First-principles data

Crystal & Symmetry & Case & Functional & Average volume per atom [Å^3/atom] & measured \\
\hline
MnO$_2$ & Pbca & - & r²SCAN & 9.6 & MnO2 (P42/mnm): volume 9.25 Å³/atom (diffraction) \\
CuN$_2$Na$_5$ & I4/mmm & uniaxially strained by +0.5% along [001] & PBEsol & 23.0 & - \\
ordered ZnSe$_{0.5}$S$_{0.5}$ & P$\bar{4}$m2 & (2+2) SL & Stillinger-Weber (force field) & 21.3 & - \\
PPt$_3$Y & P4mm & - & r²SCAN & 17.4 & - \\
AuCrFe$_2$N & P4/mmm & - & PET-OMat-S (machine-learned potential) & 11.7 & - \\
AgO$_8$Pu$_2$ & C2/m & - & r²SCAN & 14.7 & - \\
B2 MnNi & Pm$\bar{3}$m & - & r²SCAN & 12.5 & volume 13.23 Å³/atom (diffraction) \\
CmPS$_3$ & P$\bar{1}$ & - & HSE06+D3 & 23.2 & - \\
Cd2MnS3 & Cm & - & r²SCAN & 24.1 & - \\
CuHfPtSi$_2$ & I$\bar{4}$m2 & - & rev-vdW-DF2 & 15.2 & - \\
AlNbTiW & P4mm & - & BEEF-vdW & 16.6 & - \\
Ni$_3$PtSi$_2$ & P4mm & - & r²SCAN & 12.0 & - \\
V2MoPd & P4/nmm & - & r²SCAN & 14.3 & - \\
Al$_2$Rh & Fm$\bar{3}$m & - & MACE-MPA-0 (machine-learned potential) & 16.8 & - \\
Br$_8$Co$_2$Fr$_3$ & R$\bar{3}$m & - & r2SCAN+U+rVV10 & 37.0 & - \\
half-Heusler HfNiSn & F-43m & - & WC & 18.4 & volume 18.77 Å³/atom (diffraction) \\